DFT results

compound	space group	case	measured	theory	result
Yb₂CdSb₂	Cmc2₁	-	-	r²SCAN+rVV10	net moment 0.00 μB per atom
YPdSb	P6₃mc	-	-	PBE	net moment 0.00 μB per atom
CsTl₄Cl₅	P4/m	-	-	r²SCAN+rVV10	net moment 0.00 μB per atom
half-Heusler ScNiSb	F-43m	+2.4% uniaxial strain along [001]	-	PET-OMat-S+D3(BJ) (machine-learned potential)	volume 18.5 Å³ per atom
Pt₃Ge₂	Cmcm	-	-	r²SCAN	energy of formation -0.43 eV per atom
cristobalite-type boron arsenate	-	-	-	HSE06@PBE	theoretical smallest direct gap 6.815 eV
BePO3F	R3	-	-	r²SCAN	theoretical band gap 7.10 eV
Ta₃O₇F	Cmmm	-	-	r²SCAN	electronic permittivity 5.09
HgIn2S4	Fd-3m	-	band gap 2.0 eV (spinel)	HSE06	theoretical band gap 1.45 eV
Sr₂Fe₂O₅	Pmmm	-	-	r²SCAN	net moment 0.00 μB per atom
TaBeB	P6̄m2	-	-	r²SCAN	phonon-limited resistivity at 300 K along the best direction in r2SCAN 13.49 μΩ cm; ratio of the highest to the lowest resistivity by direction in r2SCAN 1.21; phonon-limited resistivity at 77 K by Ziman's formula in r2SCAN 1.63 μΩ cm; rise of the phonon-limited resistivity with temperature at 300 K in r2SCAN 0.468 % per K; Drude lifetime of the electrons at 300 K in r2SCAN 111.6 fs; plasma energy in r2SCAN 1.70 eV
HgI₂ (mercuric iodide)	P4₂/mnm	-	HgI2 (α (red, tetragonal), P42/nmc): density 6.3 g/cm³	r²SCAN+D4	density 6.00 g/cm³
ScCo4As2	P42/mnm	double counting: fixed, kelvin: 600	-	PBEsol+DMFT at 600 K with a fixed double counting	magnetic ions' share of the states at the poorer edge of the gap by DMFT, taken as 0 if there is no gap or a wide band sets it 0.0 %
BaHfSe₃	Pnma	-	-	r²SCAN	density 6.55 g/cm³; cohesive energy 5.10 eV/atom
Ni2CuZn	P4/mmm	-	-	r²SCAN	density 9.13 g/cm³; energy above competing phases 36 meV/atom; cohesive energy 3.76 eV/atom; states at Fermi level 0.25 per eV per atom
Ba₂CoWO₆	Fm3̄m	-	volume 13.33 Å³/atom (diffraction)	PBE	volume 13.6 Å³ per atom